{"formula": "amorphous TaP (atomic ratio Ta:P = 80:20)", "xc": "r²SCAN", "remark": "a learned potential made the glass", "density [g cm⁻³]": 14.552, "average coordination number": 12.233, "mean nearest-neighbour bond distance [Å]": 2.917, "formation energy [eV atom⁻¹]": -0.288}
{"formula": "MnNiPt6", "sg": "P4/mmm", "xc": "r²SCAN", "resistivity × MFP, worst axis [×10⁻¹⁶ Ω m²]": 10.5}
{"formula": "Sr4SnS5", "sg": "I4/m", "xc": "r²SCAN", "E_form [eV atom⁻¹]": -2.05}
{"formula": "W3VS5Se3", "sg": "P3m1", "case": "neutral W-site vacancy (site 2 of 3), 36-atom cell, from the pure elements", "xc": "LDA", "remark": "doubtful: it includes the strain energy of another functional's geometry", "defect formation energy [eV]": 6.01}
{"formula": "hexagonal SrPd5(11-21) on top of tetragonal La2O2Te(101)", "xc": "r2SCAN+rVV10", "smallest cross-interface atomic separation [Å]": 2.42, "interface dipole potential [eV]": 2.26}
{"formula": "cadmium telluride (CdTe)", "sg": "I4/m", "xc": "r2SCAN+rVV10", "E_form [eV atom⁻¹]": -0.38, "lab value": "CdTe (F-43m): formation enthalpy = -24.1 kcal/mol, or -0.523 eV/atom"}
{"formula": "selenium (Se)", "sg": "R-3m", "xc": "r2SCAN+D3(BJ)", "V/N [Å³/atom]": 25.7, "lab value": "Se (P21/c): volume = 29.81 Å³/atom (299 K, diffraction)"}
{"formula": "NaHg2", "sg": "P6/mmm", "xc": "r²SCAN", "D(E_F) with spin-orbit interaction [per eV per atom]": 0.36}
{"formula": "Zr2Ti4Co3C3", "sg": "C2/c", "xc": "r²SCAN", "V_zz(Zr) [×10²¹ V/m²]": 2.96, "Zr quadrupolar asymmetry parameter η_Q": 0.05, "absolute value of the nuclear quadrupole coupling constant of zirconium [MHz]": 12.6, "highest Zr NQR frequency [MHz]": 3.78}
{"formula": "Ba2BiInSe5", "sg": "Cmc2_1", "xc": "r2SCAN and r2SCAN+rVV10", "remark": "signs depend on the cell's orientation", "r51 Pockels coefficient [pm/V]": -2.91, "r42 Pockels coefficient [pm/V]": -1.06, "r33 Pockels coefficient [pm/V]": -0.87, "r13 Pockels coefficient [pm/V]": 0.46, "r23 Pockels coefficient [pm/V]": -0.24}
{"formula": "Y5BS4", "sg": "I4/m", "xc": "r²SCAN", "modulus of rigidity (G) [GPa]": 63.9, "elastic modulus [GPa]": 156, "Poisson's ratio ν": 0.22, "density [g cm⁻³]": 4.62, "B [GPa]": 92.1, "universal anisotropy index A^U": 0.54}
{"formula": "Zr5Ru6Sb", "sg": "Immm", "xc": "r²SCAN", "PDOS(E_F) of zirconium 4d orbitals per eV per atom of Zr": 0.28, "PDOS(E_F) of ruthenium 4d orbitals per eV per atom of Ru": 0.58, "PDOS(E_F) of antimony 5s orbitals per eV per atom of Sb": 0.013, "PDOS(E_F) of antimony 5p orbitals per eV per atom of Sb": 0.13}
{"formula": "Pd3Si", "sg": "I4/mcm", "xc": "r²SCAN", "E_form [eV atom⁻¹]": -0.53, "lab value": "Pd3Si (Pnma): formation enthalpy = -253 kJ/mol (298 K)"}
{"formula": "Nb4InGa", "sg": "C2/m", "xc": "HSE", "electronic DOS in a window of about ±0.2 eV centered on the Fermi energy [states/eV per atom]": 0.553}
{"formula": "Ca11SnSb9", "sg": "Iba2", "xc": "r2SCAN+rVV10", "E_form [eV atom⁻¹]": -1.12}
{"formula": "Nb2V4C3P3", "sg": "C2/c", "xc": "r²SCAN", "resistivity × MFP, worst axis [×10⁻¹⁶ Ω m²]": 16.1}
{"formula": "Ni2TaAl3", "sg": "Cmmm", "xc": "r²SCAN", "density [g cm⁻³]": 7.728, "mean nearest-neighbour distance [Å]": 2.590, "cell parameter a [Å]": 3.843, "b-axis lattice constant [Å]": 11.51, "unit-cell parameter c [Å]": 3.685, "avg. NN distance at the Ni site (12 neighbors) [Å]": 2.662}
{"formula": "NiAgPd3Al", "sg": "P-6m2", "xc": "GGA-PBEsol", "V/N [Å³/atom]": 14.2}
{"formula": "NdOBiS2", "sg": "P4/nmm", "xc": "rev-vdW-DF2+SOC", "calculated energy gap [eV]": 0.00}
{"formula": "Ca2V3O8", "sg": "C2/m", "xc": "r2SCAN+U", "Pugh's ratio B/G": 2.29, "longitudinal sound velocity v_L [km/s]": 7.37, "transverse sound velocity [km/s]": 3.88, "Debye velocity [km/s]": 4.33, "Debye characteristic temperature [K]": 563, "κ_ph,min [W/(m·K)]": 1.6}
{"formula": "cubic TiIr3(100) on top of cubic C(100)", "xc": "r2SCAN+rVV10", "smallest cross-interface atomic separation [Å]": 2.01}
{"formula": "SrZnPF", "sg": "P4/nmm", "xc": "r²SCAN", "remark": "without LO-TO splitting", "highest phonon wavenumber at q = 0 (without LO–TO splitting) [1/cm]": 338}
{"formula": "C22H24Cl4Cu2N6S2", "sg": "P-1", "xc": "r2SCAN+rVV10", "avg. Bader charge (N) [e]": -1.32, "avg. Bader charge (H) [e]": 0.11, "avg. Bader charge (Cu) [e]": 1.02, "avg. Bader charge (C) [e]": 0.26, "avg. Bader charge (S) [e]": 0.05, "avg. Bader charge (Cl) [e]": -0.65}
{"formula": "Ca2Ge4AsP3", "sg": "Pm", "xc": "r2SCAN+rVV10", "V/N [Å³/atom]": 20.9}
{"formula": "SrIrO6I", "sg": "P312", "xc": "GGA-PBEsol", "hole effective mass m_h* harmonically averaged over directions [m0]": 1.812, "arithmetic mean of the Voigt and Reuss shear moduli [GPa]": 44.23, "Hill-averaged Young's modulus [GPa]": 114.9, "elastic stiffness constant C11 [GPa]": 204.6, "elastic stiffness constant C12 [GPa]": 102.6}
{"formula": "langasite-type Ba3Fe3NbSi2O14", "xc": "r2SCAN+U and HSE06", "static ε_r": 14.5}
{"formula": "Pt2CuAl(100)", "sg": "I4/mmm", "case": "9.9 Å film", "xc": "HSE", "calculated energy gap [eV]": 0.00}
{"formula": "GaSnBiTe", "sg": "R3m", "xc": "r2SCAN+rVV10", "ħω_p [eV]": 0.57, "root mean square (RMS) electron velocity on the Fermi surface [×10⁵ m/s]": 3.22, "interconnect figure of merit ρλ [×10⁻¹⁶ Ω m²]": 504, "ω_p,min [eV]": 0.51, "plasma frequency along the direction where it is highest [eV]": 0.68, "product of bulk resistivity and mean free path (ρ_0λ) along the optimal axis [×10⁻¹⁶ Ω m²]": 365}
{"formula": "Y3Ni2B6", "sg": "Immm", "case": "spin-orbit: if heavy", "xc": "linear response in r2SCAN", "electron-phonon coupling constant λ": 0.41}
{"formula": "PrNpO4", "sg": "R-3m", "xc": "r²SCAN", "effective DOS N_v (T = 300 K) [per cm³]": 3.8e+19, "E(VB) − E(VB−1) in the spin channel of the valence-band maximum [eV]": 0.52, "energy separation between the spin-up and spin-down valence-band maxima [eV]": 1.67}
{"formula": "Mg2SnGeP4", "sg": "I-4", "xc": "r2SCAN with spin–orbit coupling", "S (undoped, τ ∝ 1/DOS, 900 K) [μV/K]": -1}
{"formula": "Pr4Si2O7Se3", "sg": "I4_1/amd", "xc": "r²SCAN", "electron band mass [m0]": 1.70}